Simulation summary

| compound | symmetry | case | functional | remark | result | lab value |
|---|---|---|---|---|---|---|
| CsNaPdTe2 | Imm2 | - | r2SCAN+rVV10 | - | V/N 34.3 A^3/atom | - |
| Zr<sub>3</sub>Ni<sub>12</sub>Ga | P4/mmm | - | DFT-r2SCAN | - | computed band gap E<sub>g</sub> 0.00 eV | - |
| Hg3SeS2 | P42/mnm | - | r2SCAN+rVV10 | - | magnetic moment per atom 0.00 μB per atom | - |
| orthorhombic lead dibromide | - | geometry optimized at the r²SCAN+rVV10 level | QSGW with the vertex | - | computed E<sub>g</sub>^dir 5.33 eV | optical gap = 3.97 eV (8 K, polarized reflectance) |
| LaTaO<sub>4</sub> (100) covered by ZrOS (110) | - | - | r2SCAN+rVV10 | - | work of separation (WoS) 1.69 J m⁻²; shortest distance across the interface 2.20 Å; interface dipole potential 2.23 eV | - |
| CuInSe<sub>2</sub> (101) covered by InAs (110), lattice match 2 | - | - | r2SCAN+rVV10 | - | work of separation (WoS) 0.638 J m⁻²; shortest distance across the interface 2.42 Å; interface dipole potential -0.414 eV | - |
| cubic perovskite CsYbF<sub>3</sub> | - | - | DFT-r2SCAN | - | n(F 2p) per atom summed over filled states 5.6; centre of gravity of the occupied F 2p states with respect to the Fermi energy -8.35 eV | - |
| MgHgSi2P4 | I-4 | Li on Mg's site, in the growth that favours it most | r2SCAN with HSE06 band edges | - | ΔE<sub>f</sub>(q = +1) with the Fermi energy at the VBM 1.49 eV; ΔE<sub>f</sub>(q = 0) with the Fermi energy at the VBM 1.32 eV; ΔE<sub>f</sub>(q = -1) with the Fermi energy at the VBM 1.46 eV | - |
| Li<sub>2</sub>MgHfS<sub>4</sub> | I-4m2 | - | r2SCAN shifted to the HSE06 gap | - | static index of refraction (electronic only) 2.51; ε<sub>∞</sub> 6.29; refractive index at 589 nm 2.71; Δn(λ → ∞) 0.012; optical birefringence at 589 nm 0.023; direct absorption onset at α = 1 μm⁻¹ 2.76 eV | - |
| C<sub>3</sub>H<sub>10</sub>Cu<sub>2</sub>N<sub>14</sub> | P-1 | - | r2SCAN+rVV10 | - | single-crystal elastic constant C45 -1.1 GPa; single-crystal elastic constant C46 -2.2 GPa; single-crystal elastic constant C56 1.8 GPa | - |
| Pd3Tl2S2 | R-3m | - | DFT-r2SCAN | - | mean Bader effective charge Q<sub>B</sub> of Pd 0.04 e; mean Bader effective charge Q<sub>B</sub> of Tl 0.51 e; mean Bader effective charge Q<sub>B</sub> of S -0.57 e | - |
| Tl<sub>2</sub>HfCl<sub>4</sub>F<sub>2</sub> | C2/m | - | r2SCAN+rVV10 | - | hole mass m<sub>h</sub> at 2 degrees from [10−1] 0.88 m_e; hole effective mass along b 3.0 m_e; effective hole mass along a direction tilted 26° from the normal to the a–b plane 4.9 m_e | - |
| MoPt<sub>2</sub>Si<sub>3</sub> | Pmc2<sub>1</sub> | - | DFT-r2SCAN | - | CIELAB lightness 72; CIELAB a* (+ red, − green) 3; CIELAB b* 0.00; chroma (C*<sub>ab</sub>) 3 | - |
| CsCl-type LuHg | Pm-3m | - | DFT-r2SCAN | - | free-carrier plasma energy without interband screening 5.53 eV; lowest plasmon frequency 12.85 eV; solar-weighted absorptance of an optically thick sample 43 %; light transmittance τ<sub>v</sub> of a 10 nm layer 25 %; mean ε2 over 800–2500 nm (interband only, no Drude term) 13 | - |
| Ni<sub>2</sub>In<sub>3</sub> (0001) covered by fcc Co (111) | - | - | r2SCAN+rVV10 | - | work of separation (WoS) 2.59 J m⁻²; shortest distance across the interface 2.59 Å; Φ(film) − Φ(substrate) 0.75 eV | - |
| Cs<sub>6</sub>Br<sub>2</sub>ClF<sub>3</sub> | C2/m | - | r2SCAN+rVV10 | - | energy above hull (E<sub>hull</sub>) 56 meV/atom; cohesive energy per atom 3.45 eV per atom; density ρ 4.24 g/cm³ | - |
| AuAlTe2 | Ibam | - | r2SCAN and r2SCAN+rVV10 | - | low-frequency dielectric constant 9.7 | - |
| YMnAlS4 | Imma | - | DFT-r2SCAN | - | magnetic moment per atom 0.00 μB per atom | - |
| bismuth diselenide (BiSe<sub>2</sub>) | C2/m | - | r2SCAN+rVV10 | - | CBM effective mass 0.19 m_e | - |
| Sb<sub>2</sub>SeSI<sub>2</sub> | Pm | - | r2SCAN+rVV10 shifted to the HSE06 gap | - | static index of refraction (electronic only) 3.07; ε<sub>∞</sub> 9.44; refractive index at 589 nm 3.75; Δn(λ → ∞) 0.687; optical birefringence at 589 nm 1.214; direct absorption onset at α = 1 μm⁻¹ 2.18 eV | - |
| MgB<sub>2</sub>C<sub>2</sub> | Cmce | C<sub>B</sub>, 8e (0.25, 0.09, 0.25), under optimal growth conditions for forming this defect | r2SCAN with HSE06 band edges | - | energy of defect formation with the Fermi level at the gap centre 0.30 eV | - |
| CaHfRu<sub>6</sub>B<sub>4</sub> | Pmmm | - | DFT-r2SCAN | - | free-carrier plasma energy without interband screening 4.05 eV; minimum unscreened plasma energy over polarizations 2.92 eV; lowest plasmon frequency 10.40 eV; plasmonic quality factor −ε<sub>1</sub>/ε<sub>2</sub> at 633 nm 0.05; solar-weighted absorptance of an optically thick sample 40 %; light transmittance τ<sub>v</sub> of a 10 nm layer 33 % | - |
| Y2Ni12P7 | P-6 | - | DFT-r2SCAN | - | n(Y 4d) per atom summed over filled states 2.5; centre of gravity of the occupied Y 4d states with respect to the Fermi energy -3.58 eV; n(Ni 3d) per atom summed over filled states 8.8; centre of gravity of the occupied Ni 3d states with respect to the Fermi energy -2.46 eV; n(P 3p) per atom summed over filled states 3.8; centre of gravity of the occupied P 3p states with respect to the Fermi energy -5.38 eV | - |
| CaY<sub>2</sub>S<sub>4</sub> | Pnma | Cl<sub>S</sub>, 4c site (0.03, 0.25, 0.88), most favorable growth conditions for this defect | r2SCAN with HSE06 band edges | further charges may be stable | energy of defect formation with the Fermi level at the gap centre -0.76 eV | - |